DFT results

Compound, Symmetry, System, experimental value, Functional, Remark, Result
cubic LaMg5, F-43m, -, -, r2SCAN+SOC, -, V/N 26.1 Å^3/atom
tetragonal CuAl3As2Se2, P-4m2, hole carriers, -, HSE06+SOC, -, thermopower at room temperature for a doping level of 1e+18 cm⁻³ 510 uV/K; thermopower at room temperature for a doping level of 1e+19 cm⁻³ 321 uV/K; thermopower at room temperature for a doping level of 1e+20 cm⁻³ 165 uV/K; thermopower at room temperature for a doping level of 1e+21 cm⁻³ 60 uV/K
ZnxCd1−xS (x = 0.6875)/GaAs1−xPx (x = 0.0625) on a (110) MgS substrate, -, -, -, HSE06+SOC, -, valence band offset of Zn0.6875Cd0.3125S with respect to GaAs0.9375P0.0625 -1.450 eV; calculated E_g(Zn0.6875Cd0.3125S) 2.581 eV; calculated E_g(GaAs0.9375P0.0625) 1.359 eV
monoclinic C9H8AgN5O3S2, P21, -, -, r2SCAN+rVV10, -, B_0 17 GPa
monoclinic C7H3NO6U, P21/c, -, -, r2SCAN+rVV10, -, C–H nearest-neighbor distance 1.08 Å; C–O nearest-neighbor distance 1.26 Å; C–N nearest-neighbor distance 1.34 Å; C–C nearest-neighbor distance 1.38 Å; U–O nearest-neighbor distance 1.77 Å
monoclinic Ca6Pd2N, P21/c, -, -, DFT (r2SCAN), -, 11 component of the elastic stiffness tensor in Voigt notation 59.6 GPa; 12 component of the elastic stiffness tensor in Voigt notation 27.9 GPa; 13 component of the elastic stiffness tensor in Voigt notation 23.9 GPa; 22 component of the elastic stiffness tensor in Voigt notation 56.3 GPa; 23 component of the elastic stiffness tensor in Voigt notation 32.6 GPa; 33 component of the elastic stiffness tensor in Voigt notation 50.8 GPa
monoclinic Y2Ru2CP2, C2/m, -, -, DFT (r2SCAN), -, average interband ε₂ between 800 and 2500 nm 23
Rh(NH3)3Cl3, P21/m, -, -, r2SCAN+rVV10, -, ΔE_f -0.67 eV/atom
orthorhombic LaMgB3O7, Cmme, -, -, DFT (r2SCAN), -, per-axis rms displacement of La atoms from equilibrium at 298 K 0.066 Å; per-axis rms displacement of Mg atoms from equilibrium at 298 K 0.064 Å; per-axis rms displacement of B atoms from equilibrium at 298 K 0.059 Å; per-axis rms displacement of O atoms from equilibrium at 298 K 0.063 Å
monoclinic Sr2Pd2Pt, C2/c, -, -, DFT (r2SCAN), -, "absorption cross section per particle volume (C_abs/V) for a small sphere immersed in water, 400 to 700 nm 18 μm²/μm³; absorption cross section per particle volume (C_abs/V) for a small sphere immersed in water, 700 to 1350 nm 6.6 μm²/μm³"
orthorhombic BaAgGe, Pmma, -, -, DFT (r2SCAN), -, ε_1 at 633 nm 6.6; Im(ε) at 633 nm 10
Ge19P4Br4, P-43n, -, -, DFT (r2SCAN), -, calculated electronic band gap 1.89 eV
(100)-oriented tetragonal La4CoTe2 surface, I4/mmm, 12.1 Å thick, -, hybrid DFT (HSE06), -, calculated electronic band gap 0.00 eV
hexagonal Mg3PtZn3Ge2, P-62m, -, -, DFT-PBEsol, -, lowest q = 0 optical phonon frequency ν_opt (minus sign if imaginary) 81.91 cm^-1; basal-plane ρ_e-ph at room temperature 16.69 μΩ·cm; phonon-limited electrical resistivity ρ_c at room temperature 9.952 μΩ·cm; λ_ep 0.395; electron mean free path at room temperature 11.70 nm
Cu3SnF8, C222, "(110) surface, ending in half a plane of Cu over F", -, DFT (r2SCAN), -, mean of the two principal surface stresses (tension positive) -0.6 N/m
monoclinic KAu2F7, C2/c, -, -, DFT (r2SCAN), -, electron effective mass perpendicular to the bc plane 2.3 m₀; m_e*[001] 18 m₀
monoclinic CaVOSe2, C2/m, -, -, DFT (r2SCAN), -, Drude plasma frequency 1.39 eV; root mean square (RMS) electron velocity on the Fermi surface 3.24 ×10⁵ m/s; minimum plasma energy ħω_p 0.50 eV; maximum plasma frequency 1.94 eV
tetragonal MnCo3, P4/mmm, -, -, DFT (r2SCAN), -, 11 component of the elastic stiffness tensor in Voigt notation 257 GPa; 12 component of the elastic stiffness tensor in Voigt notation 130 GPa; 13 component of the elastic stiffness tensor in Voigt notation 138 GPa; 33 component of the elastic stiffness tensor in Voigt notation 250 GPa; 44 component of the elastic stiffness tensor in Voigt notation 149 GPa; 66 component of the elastic stiffness tensor in Voigt notation 149 GPa
trigonal CaPdPO6, P312, "biaxial ε_∥ = -2.4%, (0001) plane", -, hybrid DFT (HSE06), "doubtful: the average over energy may be far from the value at the Fermi level itself, and can even change the other way", electronic DOS in a window of about ±0.2 eV centered on the Fermi energy 0.444 states/eV per atom
BaPd3Sb, Imma, -, -, DFT (r2SCAN), -, "absorption cross section per particle volume (C_abs/V) for a small sphere immersed in water, 400 to 700 nm 19 μm²/μm³; absorption cross section per particle volume (C_abs/V) for a small sphere immersed in water, 700 to 1350 nm 6.8 μm²/μm³"
Na5HF4, C2/m, -, -, PET-MAD-S 1.6 (machine-learned potential), -, lowest q = 0 optical phonon frequency ν_opt (minus sign if imaginary) 128.2 cm^-1
amorphous Ta40W40Si20, -, -, -, DFT (r2SCAN), a learned potential made the glass, harmonic heat capacity at 100 K 0.105 kJ/(kg K); harmonic heat capacity at 150 K 0.129 kJ/(kg K); harmonic heat capacity at 200 K 0.141 kJ/(kg K); harmonic heat capacity at 250 K 0.149 kJ/(kg K); harmonic heat capacity at room temperature 0.153 kJ/(kg K); harmonic heat capacity at 400 K 0.158 kJ/(kg K)
cubic Nb3Sn, -, under uniaxial strain of +2.4% in the [001] direction, unstrained Nb3Sn (Pm-3n): volume = 18.49 Å³/atom (diffraction), HISS, -, V/N 18.4 Å^3/atom
orthorhombic SO2, Aea2, at 3 GPa, -, HSE06+BSE, -, binding energy of the first direct exciton 3.083 eV; lowest bright exciton energy 1.796 eV